## Ba2RhVO6 (Fm-3m, cubic)
PET-OMAD-S (machine-learned potential) results
volume: 12.2 Å³ per atom

## K3Tl3OsO8 (C2/m, monoclinic)
r2SCAN results
energy above hull: 51 meV/atom
cohesive energy: 3.85 eV/atom
density: 6.87 g/cm³
formation energy with spin-orbit coupling: -1.184 eV/atom

## Ni2O(SO4) (C2/m)
r²SCAN+U shifted to the HSE06 gap results
refractive index at 589 nm (at 8° from c): 1.74
refractive index at 589 nm (nearly perpendicular to the bc plane): 1.76
refractive index at 589 nm (along b): 1.76

## Ba2GaSn3 (Cm)
Eliashberg theory (on r²SCAN's linear response, with PBEsol's spin-orbit correction) results
Sommerfeld coefficient γ in r2SCAN, with any correction for spin-orbit coupling: 9.87 mJ/(mol K²)
superconducting temperature by anisotropic Eliashberg theory in r2SCAN, with any correction for spin-orbit coupling: 2.0 K
electron-phonon coupling λ: 0.633
superconducting temperature by isotropic Eliashberg theory in r2SCAN, with any correction for spin-orbit coupling: 1.8 K
spread of the superconducting gap over the Fermi surface in r2SCAN, with any correction for spin-orbit coupling: 52 %
London penetration depth without defects in r2SCAN, with any correction for spin-orbit coupling: 87 nm

## CsAgS (P63/mmc, hexagonal)
PBEsol results
elastic Debye temperature: 208.0 K

## CsSr2TaO5 (Immm)
r²SCAN shifted to the HSE06 gap results
onset of direct absorption at 1 per μm: 5.22 eV
computed onset above band gap: 0.28 eV
onset of direct absorption at 10 per μm: 5.63 eV
direct absorption at 589 nm: 0.00 per μm
efficiency of an ideal solar cell 0.5 μm thick by direct absorption: 0.0 %

## TiOsP (P-62m, hexagonal)
PBEsol+SOC results
phonon energy below which half of the resistivity at 77 K lies: 8.6 meV

## Sr2MgReO6 (C2/m, monoclinic)
r2SCAN results
interband ε2 (3 eV): 0.54
interband ε2 (5 eV): 2.7

## Ru4Si3 (Pnma, orthorhombic), at T = 300 K
r2SCAN results
remark: metallic, and in good metals electrons carry most of the heat; the lattice part leaves out scattering by electrons, so may be too high
lattice thermal conductivity within one 100 nm grain (a): 2.7 W/(m K)
lattice thermal conductivity within one 100 nm grain (b): 3.1 W/(m K)
lattice thermal conductivity within one 100 nm grain (c): 2.3 W/(m K)

## CdClI (P21/m), sheet, 1 layer
rVV10 results
surface electron affinity: 3.97 eV

## Ca3Ge4 (P63/m, hexagonal), As substitutional on Ge (AsGe), Wyck. 12i, x/a = 0.09, y/b = 0.35, z/c = 0.1
HSE06 results
transition level above valence band (+1/0): 0.68 eV
transition level below conduction band (+1/0): 0.01 eV

## CaLaPt2As2 (P-3m1)
optB88-vdW results
formation energy: -1.15 eV per atom

## BaCdBi2 (I4/mmm, tetragonal)
r²SCAN+rVV10 results
interband ε2 (3 eV): 15
interband ε2 (5 eV): 6.6

## RuCrAs2 (Pmc21, orthorhombic)
v2-sregTM results
net magnetic moment: 0.64 μB per atom

## TlGdP2Se6 (P21)
r²SCAN+rVV10 results
computed least direct gap: 1.71 eV
computed band gap with spin-orbit coupling: 1.49 eV

## Y2TiN2Se2 (I41/acd, tetragonal)
r2SCAN results
density: 5.62 g/cm³
cohesive energy: 5.90 eV/atom

## MgZnS2 (R3m)
r2SCAN results
remark: signs depend on the cell's orientation
second-harmonic coefficient (d22): 5.21 pm/V
second-harmonic coefficient (d33): -3.53 pm/V
second-harmonic coefficient (d31): 2.57 pm/V

## InSbS4 (Imma, orthorhombic)
r2SCAN results
shear modulus: 25.2 GPa
Young's modulus: 62.8 GPa
Poisson ratio: 0.25
density: 4.20 g/cm³
hydrostatic bulk modulus: 40.8 GPa
universal anisotropy index: 0.71

## Sn8GePb7 (P-4), at 1 GPa
LAK results
density of states within about 0.4 eV of the Fermi level: 0.141 states/eV per atom

## monazite-type BiPO4 (P21/c), Mo substituting for P, 1 in 4
PBEsol+U results
net spin moment of the cell: 0.999 μB
largest spin moment on one atom: 0.886 μB

## LuCuSeS (P3m1, trigonal)
r²SCAN+SOC results
valence split off energy: 0.12 eV
valence spin splitting: 0.00 meV
valence spin splitting coefficient α: 0.09 eV Å
conduction spin splitting: 0.00 meV
conduction spin splitting coefficient α: 0.10 eV Å

## Sc2PdGa9 (P4/mmm, tetragonal)
r2SCAN results
remark: metallic, and in good metals electrons carry most of the heat
bulk over shear modulus: 2.62
longitudinal sound speed: 4.36 km/s
transverse sound speed: 2.19 km/s
mean sound speed: 2.46 km/s
Debye temperature: 287 K
minimum lattice thermal conductivity: 0.75 W/(m K)

## tetragonal Ba3SiO5 (112)/tetragonal CuGaS2 (110) heterojunction
r²SCAN+rVV10 with HSE06 band edges results
valence offset (film less substrate): 0.983 eV
conduction offset (film less substrate): 3.74 eV

## Na2IrO3 (sodium iridate) (C2/m, monoclinic)
r2SCAN results
bulk modulus: 108 GPa
measured: bulk modulus 89.9 GPa (single crystal, high-pressure single-crystal X-ray diffraction)

## Sr2CuO2Cl (R-3m), neutral O vacancy, 24-atom cell
r2SCAN results
mean outward shift of the defect site's first shell of neighbours: -0.191 Å
largest shift of a host atom: 0.191 Å

## Pb6Sn2Se7Te (Pm), neutral Se vacancy (site 1 of 7), 32-atom cell, from the pure elements
r2SCAN results
formation energy: 2.60 eV

## PuB6 (plutonium hexaboride) (Pm-3m, cubic)
r2SCAN results
reflectance (450 nm): 30 %
reflectance (550 nm): 31 %
reflectance (633 nm): 37 %
reflectance (650 nm): 38 %

## AlB2-type chromium diboride, at T = 300 K
r2SCAN results
median free path (heat carriers): 300 nm
median speed (heat carriers): 5.9 km/s
median lifetime (heat carriers): 53 ps

## AcAgTeSe (R-3m, rhombohedral)
r²SCAN+rVV10 results
hole mass (in the ab plane): 0.95 m_e
hole mass (along c): 1.9 m_e

## GeSb2Se4, two-dimensional (2D) nanosheet
MS2 results
computed band gap: 0.18 eV

## Sc4PdPt2 (R-3m, rhombohedral)
r2SCAN results
formation energy: -1.08 eV per atom

## AlRhF6 (R-3, rhombohedral)
AM05 results
formation energy: -2.63 eV per atom